Calculated properties

Calculations on FeV3(PO4)6 [R3] with r2SCAN+U yield an average atomic basin volume of iron from Bader analysis of 7.3 Å^3, an average atomic basin volume of vanadium from Bader analysis of 6.1 Å^3, an average atomic basin volume of phosphorus from Bader analysis of 2.8 Å^3 and an average atomic basin volume of oxygen from Bader analysis of 15.5 Å^3.

Calculations on a vacancy of Be next to a vacancy of Be in wurtzite BeO [P63mc] with r2SCAN (remark: v_Be–v_Be(-3) may not be converged; v_Be–v_Be can rearrange into a lower defect) yield an E_bind (V_Be (q = -2) + V_Be (q = -1) → (V_Be-V_Be) (q = -3), positive = bound) of -0.67 eV.

With r2SCAN and r2SCAN+rVV10, we obtain for orthorhombic SnSr₃S₄ [Pmm2] (remark: signs depend on the cell's orientation) an electronic contribution to the electro-optic coefficient r51 of 18.5 pm/V, an electronic contribution to the electro-optic coefficient r13 of 17.1 pm/V, an electronic contribution to the electro-optic coefficient r33 of 3.72 pm/V, an electronic contribution to the electro-optic coefficient r42 of 0.37 pm/V and an electronic contribution to the electro-optic coefficient r23 of 0.46 pm/V.

With SOGGA11, we obtain for orthorhombic ordered PbGe₀.₅Sn₀.₅ [Pmm2] an E_form of 0.27 eV per atom.

Calculations on monoclinic Zn₃Hg₃Se₄Te₂ [Cm] (under 1 GPa) with PBEsol yield a mean atomic volume of 26.8 Å³/atom.

Calculations on a-CH (atomic ratio C:H = 56:44, mass density 2.476 g cm⁻³) with r2SCAN+rVV10 (remark: a learned potential made the glass; the glass is under strong stress; this method failed its lab check; its conductivities tend to be low) yield a κ_AF(300 K) of 1.51 W/(m K) and a thermal diffusivity D at T = 300 K of 0.766 mm²/s.

Calculations on KCl with r2SCAN+rVV10 yield a mean onsite force constant of the potassium atoms of 37 N/m and a mean onsite force constant of the chlorine atoms of 36 N/m.

Calculations on triclinic C₂₂H₂₂O₄ [P1̄] with r2SCAN+rVV10 yield a density of states effective mass for electrons of 4.9 m0, an effective density of states for electrons at T = 300 K of 2.7e+20 cm⁻³, an E_CB2 − E_CB1 of 1.74 eV, a hole mass of 2.8 m0, a hole DOS mass m_dh of 2.7 m0 and a N_V (300 K) of 1.1e+20 cm⁻³.

With WC, we obtain for orthorhombic MnZn₂PN₄ [Amm2] a magnetic moment of 0.00 μ_B/atom.

Calculations on monoclinic ordered Sr₀.₅Ca₀.₅YAu₂Zn₂ [C2/m] (biaxial ε_∥ = -1.2%, (001) plane) with MACE-MPA-0 (machine-learned potential) yield a mean atomic volume of 22.6 Å³/atom.

Calculations on cubic LaPd₃(111) deposited on hexagonal AlN(101̄0) with r2SCAN+rVV10 yield a shortest distance across the interface of 2.17 Å and an interfacial dipole energy of -0.854 eV.

With HSE06, we obtain for tetragonal LuPO₄ [I4₁/a] an E_form of -3.12 eV per atom. As measured, LuPO4 (I41/amd) has a formation enthalpy of -1956 kJ/mol (powder, 298.15 K, oxide-melt solution calorimetry).

Calculations on monoclinic Na₂N₂O₅ [C2] with r2SCAN yield an E_form of -0.94 eV per atom.

Calculations on Sb on Te's site in wurtzite CdTe [P63mc] (in the growth that favours it most) with r2SCAN+rVV10 with HSE06 band edges (remark: further charges may be stable) yield an E_f(q = +2, E_F = E_VBM) of 1.70 eV, an E_f(q = +1, E_F = E_VBM) of 1.26 eV, an E_f(q = 0, E_F = E_VBM) of 0.94 eV and an E_f(q = -1, E_F = E_VBM) of 1.41 eV.

With r2SCAN+rVV10, we obtain for monoclinic P₄O₈ [C2/c] a conduction-band effective mass along c of 0.71 m0, an effective electron mass along a* of 6.0 m0 and a m_e* along b of 10 m0.

Calculations on Zn4SSe3 [P3m1] (-1% biaxial strain in the (0001) plane) with HSE06 yield a calculated smallest direct gap of 2.451 eV, an energy relative to the unstrained structure of 1.879 meV atom⁻¹ and an average of the two in-plane principal stresses (tension taken as positive) of -1.366 GPa.